Crystal  Space group  Theory  Remark  Result  experiment
δ-CsPbI3  Pnma  HSE06 hybrid DFT  -  formation enthalpy -1.15 eV/atom  formation enthalpy -538.9 kJ/mol (solution calorimetry in DMSO)
Ga2BiSb  I-42d  r2SCAN+rVV10  only rough, in a semimetal  median-to-maximum ratio of the plasma frequencies along the three principal axes 0.97  -